First-principles data

1. Sr4BiO(PO4)3 (P2_1/m, No. 11): DFT (r2SCAN) (remark: has imaginary modes) electronic contribution to the dielectric constant 3.05, ionic contribution to the dielectric constant 8.31, index of refraction (n) 1.75, optical anisotropy Δn 0.029, reflectivity below the band gap 0.074, electronic polarizability 28.9 Å³ per formula unit
2. KNaSO4 (P3m1, No. 156): DFT (r2SCAN) (remark: has imaginary modes) electronic contribution to the dielectric constant 2.26, index of refraction (n) 1.50, optical anisotropy Δn 0.008, reflectivity below the band gap 0.040, electronic polarizability 6.82 Å³ per formula unit, highest longitudinal-optic (LO) polar mode frequency 1251 cm^-1 [lab value: refractive index = 1.49 (powder, at 589 nm, in the basal plane, grain immersion)]
3. SiB4Se4 (I-4, No. 82): HSEsol electronic contribution to the dielectric constant 8.24, wavenumber of the lowest optical phonon at the Γ point 161 cm^-1, highest zone-centre phonon wavenumber with the longitudinal-optical (LO) correction 756 cm^-1
4. LiSrGaN2 (C2/m, No. 12): DFT (r2SCAN) electronic contribution to the dielectric constant 5.53, ionic contribution to the dielectric constant 14.5, index of refraction (n) 2.35, optical anisotropy Δn 0.021, reflectivity below the band gap 0.163, electronic polarizability 9.31 Å³ per formula unit
5. CsIn5S8 (C2/m): hybrid DFT (HSE06) electronic contribution to the dielectric constant 6.05, index of refraction (n) 2.46, optical anisotropy Δn 0.093, reflectivity below the band gap 0.178, electronic polarizability 51.2 Å³ per formula unit
6. Al8SiO14 (Pmc21): hybrid DFT (HSE06) electronic contribution to the dielectric constant 2.59, index of refraction (n) 1.61, optical anisotropy Δn 0.029, reflectivity below the band gap 0.055, electronic polarizability 21.5 Å³ per formula unit
7. CsNdS2 (R-3m, No. 166): hybrid DFT (HSE06) electronic contribution to the dielectric constant 4.49, index of refraction (n) 2.12, optical anisotropy Δn 0.149, reflectivity below the band gap 0.129, electronic polarizability 15.9 Å³ per formula unit
8. Y2CS (R-3m): hybrid DFT (HSE06) electronic contribution to the dielectric constant 11.4, index of refraction (n) 3.37, optical anisotropy Δn 0.315, reflectivity below the band gap 0.294, electronic polarizability 14.1 Å³ per formula unit
9. K(IF5)2(HF2) (I4/mcm, No. 140): hybrid DFT (HSE06) electronic contribution to the dielectric constant 2.07, index of refraction (n) 1.44, optical anisotropy Δn 0.044, reflectivity below the band gap 0.033, electronic polarizability 16.0 Å³ per formula unit
10. LaPtSbO6 (P312, No. 149): hybrid DFT (HSE06) electronic contribution to the dielectric constant 4.21, index of refraction (n) 2.05, optical anisotropy Δn 0.201, reflectivity below the band gap 0.119, electronic polarizability 15.5 Å³ per formula unit
11. Na5ReO6 (C2/m): hybrid DFT (HSE06) electronic contribution to the dielectric constant 3.22, index of refraction (n) 1.79, optical anisotropy Δn 0.023, reflectivity below the band gap 0.081, electronic polarizability 14.4 Å³ per formula unit
12. AgMo(SO4)2 (C2/m): hybrid DFT (HSE06) electronic contribution to the dielectric constant 2.94, index of refraction (n) 1.71, optical anisotropy Δn 0.047, reflectivity below the band gap 0.069, electronic polarizability 15.1 Å³ per formula unit
13. Lu3AlO6 (R-3, No. 148): hybrid DFT (HSE06) electronic contribution to the dielectric constant 3.53, index of refraction (n) 1.88, optical anisotropy Δn 0.017, reflectivity below the band gap 0.093, electronic polarizability 13.5 Å³ per formula unit
14. rhombohedral KIO3, on the r2SCAN+D4 structure: DFT (r2SCAN) electronic contribution to the dielectric constant 3.51
15. La2CuCoO6 (R-3): r²SCAN+U and PBEsol+U (remark: has imaginary modes) electronic contribution to the dielectric constant 22.7, index of refraction (n) 4.76, optical anisotropy Δn 0.001, reflectivity below the band gap 0.426, electronic polarizability 24.4 Å³ per formula unit, highest longitudinal-optic (LO) polar mode frequency 587 cm^-1
16. Ca3GeO4Cl2 (Pnma): hybrid DFT (HSE06) electronic contribution to the dielectric constant 2.93, index of refraction (n) 1.71, optical anisotropy Δn 0.010, reflectivity below the band gap 0.069, electronic polarizability 16.1 Å³ per formula unit
17. CdAlCl4 (P-1, No. 2): r²SCAN and r²SCAN+rVV10 electronic contribution to the dielectric constant 3.03, ionic contribution to the dielectric constant 2.50, index of refraction (n) 1.74, optical anisotropy Δn 0.048, reflectivity below the band gap 0.073, electronic polarizability 15.4 Å³ per formula unit
18. tetragonal KBH4: DFT (r2SCAN) electronic contribution to the dielectric constant 2.28, ionic contribution to the dielectric constant 2.17, index of refraction (n) 1.51, optical anisotropy Δn 0.006, reflectivity below the band gap 0.041, electronic polarizability 5.12 Å³ per formula unit [lab value: KBH4 (Fm-3m): refractive index = 1.494]
19. CrN (P6_3/mmc, No. 194): hybrid DFT (HSE06) electronic contribution to the dielectric constant 11.2, index of refraction (n) 3.35, optical anisotropy Δn 0.579, reflectivity below the band gap 0.292, electronic polarizability 3.26 Å³ per formula unit [lab value: CrN (Fm-3m): electronic permittivity = 15 (film, 300 K, far-infrared ellipsometry), refractive index = 1.292 (film, at 193 nm)]
20. MgMnGa4Se8 (P-4, No. 81): hybrid DFT (HSE06) electronic contribution to the dielectric constant 6.00, index of refraction (n) 2.45, optical anisotropy Δn 0.042, reflectivity below the band gap 0.177, electronic polarizability 51.9 Å³ per formula unit
21. CuNi3O4 (Cmmm, No. 65): r²SCAN+U and HSE06 electronic contribution to the dielectric constant 5.39, ionic contribution to the dielectric constant 7.79, index of refraction (n) 2.32, optical anisotropy Δn 0.186, reflectivity below the band gap 0.158, electronic polarizability 10.5 Å³ per formula unit
22. Na5Er4Si4O16F (I-4): hybrid DFT (HSE06) electronic contribution to the dielectric constant 2.87, index of refraction (n) 1.69, optical anisotropy Δn 0.012, reflectivity below the band gap 0.066, electronic polarizability 32.3 Å³ per formula unit
23. LiCdPO4 (Pna21): hybrid DFT (HSE06) electronic contribution to the dielectric constant 2.80, index of refraction (n) 1.67, optical anisotropy Δn 0.027, reflectivity below the band gap 0.063, electronic polarizability 7.26 Å³ per formula unit
24. Cs3(B12H12)Cl (R-3m, No. 166): hybrid DFT (HSE06) electronic contribution to the dielectric constant 2.79, index of refraction (n) 1.67, optical anisotropy Δn 0.003, reflectivity below the band gap 0.063, electronic polarizability 32.8 Å³ per formula unit